hexagonal nickel antimonide, -3% axial strain in the [0001] direction by DFT (PBEsol) -> calculated VBM–CBM gap 0.00 eV
orthorhombic Cu3NbSe2S2 in Cmm2, no. 35 by PBEsol, on the structure from r²SCAN+rVV10, of the electrons alone, at long wavelengths -> PBEsol refractive index 2.711, PBEsol-calculated refractive-index anisotropy Δn 0.042
tetragonal YP2O6F in I-42d, no. 122 by r2SCAN meta-GGA -> volume 15.6 Å³/atom
hexagonal ScCoSi in P-62m, no. 189 by r2SCAN meta-GGA -> calculated VBM–CBM gap 0.00 eV
KPaO3 in Pm-3m by r2SCAN meta-GGA -> volume 16.5 Å³/atom
rhombohedral ScGeS3 in R-3, no. 148 by r²SCAN+rVV10 -> net spin moment 0.00 μ_B/atom
cubic MgO (magnesia) in Fm-3m, no. 225 by DFT (PBE) -> volume 9.6 Å³/atom [lab value: volume = 9.34 Å³/atom (300 K, diffraction)]
tetragonal PbHfO3 (lead hafnate) in P4mm, no. 99 by r²SCAN with spin-orbit coupling -> proportion of conduction band edge spin polarization along one axis, r2SCAN meta-GGA 50 %, CBM spin splitting (r2SCAN) 36 meV, r2SCAN share of the spin texture along one axis near the VBM 85 %, r2SCAN spin splitting at the valence band maximum 7 meV, Rashba coupling strength αR at the bottom of the conduction band in r2SCAN 0.57 eV Å
metamunirite (sodium trioxovanadate(V)) by r2SCAN meta-GGA -> D_calc 2.79 g/cc, cohesive energy (E_coh) 5.33 eV per atom [lab value: density = 2.877 g/cm³ (β, metamunirite, synthetic, specific gravity)]
orthorhombic BeMnSiO4 in I212121, no. 24 by r²SCAN+U -> D_calc 3.81 g/cc
trigonal Cu2Al3 in P-3m1, no. 164 by phonons alone in r²SCAN, at 300 K -> mean free path of conduction electrons at 300 K with the r2SCAN meta-GGA 22.6 nm
orthorhombic KDP by r²SCAN+rVV10 -> D_calc 2.40 g/cc, energy above the convex hull of competing phases -25 meV atom⁻¹, cohesive energy (E_coh) 4.57 eV per atom [lab value: KH2PO4 (I-42d): density = 2.34 g/cm³ (single crystal)]
orthorhombic LiBF4 (lithium fluoroborate) in Cmcm, no. 63 by an optimally tuned hybrid -> calculated VBM–CBM gap 15.30 eV
cubic AlB3N4 in P-43m, no. 215 by DFT (PBEsol) -> Voigt–Reuss–Hill shear modulus 243.9 GPa, Young's modulus (Voigt–Reuss–Hill average) 581.7 GPa, C11 559.2 GPa, C12 193.7 GPa, C44 295.8 GPa
wurtzite GaN in P63mc, on the lattice of AlN by PBE0 -> calculated VBM–CBM gap 4.58 eV [lab value: unstrained GaN (2H, P63mc): band gap = 3.4 eV]
chalcopyrite AGSe, temperature: 300 by Boltzmann equation in PET-MAD, on a structure that the potential relaxed and DFT didn't -> fractional contribution of the wave-like channel to κph at T = 300 K from the BTE using a machine-learning potential (MLP) 13 %, fraction of the scattering of heat-carrying phonons arising from four-phonon (4ph) processes at 300 K in a Boltzmann transport calculation with a machine learning interatomic potential (MLIP) 26 %, Λ50 at 300 K (phonon BTE, MLIP) 12.9 nm
Mg2Si in Fm-3m by GW (G0W0@PBE) -> calculated lowest direct bandgap 2.450 eV [lab value: smallest direct gap = 2.27 eV (antifluorite, E0 transition at k = 0, tentative assignment, electroreflectance)]
hexagonal YSe (yttrium monoselenide) in P63/mmc, no. 194 by r2SCAN meta-GGA -> maximum magnetic moment on an individual atom 0.20 Bohr magnetons, saturation magnetisation μ_0M_s 0.00 T, magnitude of the spin polarization at the Fermi level 0.0 %, lowest energy among non-FM spin configurations, referenced to FM -17 meV per magnetic atom
tetragonal Hf2ZrCN2(110) slab in I4mm, no. 107, film 4.5 angstroms in thickness by r2SCAN meta-GGA (remark: doubtful) -> electronic DOS in a window of about ±0.2 eV centered on the Fermi energy 0.419 states/eV per atom
BaFe2Te4 in I4/m, transition: Néel by PBE force theorem, mean field -> T_N (MFA, magnetic force theorem) 1402 K
trigonal TaMoCAs in P3m1, no. 156 by r2SCAN meta-GGA -> electronic DOS in a window of about ±0.2 eV centered on the Fermi energy 0.355 states/eV per atom, avg. Fermi velocity vF 3.018 10⁵ m/s
KMnO4 in I41/a by DFT (PBE) -> D_calc 2.54 g/cc, energy above the convex hull of competing phases -94 meV atom⁻¹, cohesive energy (E_coh) 4.43 eV per atom [lab value: KMnO4 (Pnma): cohesive energy = 2203.8 kJ/mol (enthalpy of atomisation at 298 K); KMnO4 (orthorhombic, H0_2, Pnma): density = 2.703 g/cm³]
fluorite-type Al2Cu(110) slab, film 12.3 angstroms in thickness by r2SCAN meta-GGA -> electronic DOS in a window of about ±0.2 eV centered on the Fermi energy 0.385 states/eV per atom
trigonal Pd2AuCuSn in P3m1, no. 156 by DFT (PBE) (remark: doubtful: it includes the strain energy of another functional's geometry) -> formation energy from the elements -0.08 eV per atom
tetragonal Sr2CoO3 in P42/mcm, no. 132 by r2SCAN meta-GGA -> D_calc 4.80 g/cc, energy above the convex hull of competing phases 175 meV atom⁻¹, cohesive energy (E_coh) 5.02 eV per atom
orthorhombic SbNbTe4 in Pmn21, no. 31, two-dimensional crystal, thickness 1 layer by PBE+D3(BJ) -> cleavage energy Ecl 0.53 J/m2
rhombohedral Ba11Ta4V4O31 in R-3m, no. 166 by HSE06 hybrid DFT -> calculated Eg (direct) 4.62 eV
3R-molybdenum diselenide by HSE06 hybrid DFT -> calculated Eg (direct) 1.89 eV [lab value: MoSe2 (P63/mmc): smallest direct gap = 1.42 eV (bulk)]
monoclinic LiReO4 (lithium perrhenate) in P2/c, no. 13 by r2SCAN meta-GGA -> average electron effective mass 1.88 m_0
cubic IrSeI in F-43m, no. 216 by G0W0 with spin-orbit coupling -> calculated VBM–CBM gap 1.66 eV
zircon-type lutetium orthophosphate in I41/amd, no. 141 by DD-r²SCANH with spin-orbit coupling -> calculated VBM–CBM gap 9.84 eV [lab value: optical gap = 8.6 eV (host exciton creation energy)]
L12 ScPt3 by r2SCAN meta-GGA -> intrinsic resistivity at 300 K 16.3 μΩ·cm